Computed values

According to r2SCAN meta-GGA, InSnAs [I4mm] (remark: without LO-TO splitting) has a highest optical phonon frequency at Γ of 114 cm^-1.

According to BEEF-vdW, 3R-molybdenum disulfide [R3m, #160] (remark: without LO-TO splitting) has a highest optical phonon frequency at Γ of 453 cm^-1. When MoS2 (P63/mmc) is measured, the highest zone-centre phonon is 470 cm⁻¹ (300 K, infrared reflectivity).

At the MACE-MPA-0 (machine-learned potential) level, CrRh2 [P-62m] (remark: without LO-TO splitting) shows a highest optical phonon frequency at Γ of 270 cm^-1.

According to CHGNet 0.3.0 (machine-learned potential), Pb3SnSe4 [R-3m, #166] (-2% biaxial strain in the (0001) plane) (remark: without LO-TO splitting) has a highest optical phonon frequency at Γ of 110 cm^-1.

At the r2SCAN meta-GGA level, Tl2HfBr6 (thallium hafnium bromide) [C2/m, #12] (remark: without LO-TO splitting) shows a highest optical phonon frequency at Γ of 204 cm^-1.

According to optB88-vdW, L10 VPt (+2% uniaxial strain along [001]) (remark: without LO-TO splitting) has a highest optical phonon frequency at Γ of 211 cm^-1.

According to PET-MAD-S 1.6 (machine-learned potential), NbMo2Pt [P4/mmm] (remark: without LO-TO splitting) has a highest optical phonon frequency at Γ of 236 cm^-1.

According to HSE06 hybrid DFT, Ca2SnO4 (calcium orthostannate) [Pbam, #55] (remark: without LO-TO splitting) has a highest optical phonon frequency at Γ of 634 cm^-1.